DFT results

[rVV10] double perovskite Cs2TlAgBr6: a = 11.217 Å; vs experiment: a = 11.08 Å
[r2SCAN] NbW2MoC4 (Cmm2): a = 5.684 Å, lattice parameter b = 5.886 Å, lattice parameter c = 5.103 Å, D_calc = 11.76 g/cm3, nearest-neighbor distance averaged over all atoms = 2.194 Å
[r2SCAN] MgZn5S5Se (P3m1): a = 3.873 Å, lattice parameter c = 19.01 Å, D_calc = 3.971 g/cm3, nearest-neighbor distance averaged over all atoms = 2.350 Å
[r2SCAN] Ti2Ru3Ni2Al3 (P4mm), Pd substituting for Ni (next to 4 Al, 4 Ni, 2 Ru and 4 Ti), 1 in 8: a = 3.034 Å, lattice parameter c = 14.55 Å, average distance from the dopant site to its 14 nearest neighbors = 2.790 Å, relative change in volume per atom = 0.843 %
[rev-vdW-DF2] D022 NbAl3: a = 3.840 Å, lattice parameter c = 8.613 Å; vs experiment: a = 3.845, c = 8.601 Å (D0_22)
[rVV10] MoSbBi (I4/mmm): a = 3.292 Å, lattice parameter c = 29.30 Å, D_calc = 8.925 g/cm3, nearest-neighbor distance averaged over all atoms = 2.926 Å, distance from bismuth to the closest atom in its first coordination shell = 3.116 Å, longest Bi bond length in the first coordination shell = 3.292 Å
[r2SCAN] CaYSc2Se4 (P2/m), Zr replacing Ca, 1 out of 4: a = 6.887 Å, lattice parameter b = 3.975 Å, lattice parameter c = 6.862 Å, average distance from the dopant site to its 6 nearest neighbors = 2.838 Å, relative change in volume per atom = -1.166 %
[r2SCAN] AuBiS2 (R-3m), -0.75% biaxial strain in the (0001) plane: a = 4.187 Å, lattice parameter c = 22.38 Å, D_calc = 6.892 g/cm3, nearest-neighbor distance averaged over all atoms = 2.409 Å, distance from bismuth to the closest atom in its first coordination shell = 2.824 Å, longest Bi bond length in the first coordination shell = 2.824 Å
[HSE06+D3] C22H10Cl4N2 (P-1): a = 7.419 Å, lattice parameter b = 8.727 Å, lattice parameter c = 8.880 Å, D_calc = 1.532 g/cm3, nearest-neighbor distance averaged over all atoms = 1.237 Å, distance from carbon to the closest atom in its first coordination shell = 1.083 Å
[vdW-DF-cx] ScAu2 (I4/mmm): a = 3.512 Å, lattice parameter c = 8.717 Å; vs experiment: a = 3.508, c = 8.725 Å (MoSi2 type)
[PBEsol] cubic perovskite CsPbBr3: a = 5.866 Å, D_calc = 4.770 g/cm3, nearest-neighbor distance averaged over all atoms = 3.176 Å, distance from cesium to the closest atom in its first coordination shell = 4.148 Å, longest Cs bond length in the first coordination shell = 4.148 Å; vs experiment: a = 5.874 Å (perovskite, high-temperature form); CsPbBr3 (orthorhombic, Pnma): density 4.87 g/cm³ (300 K)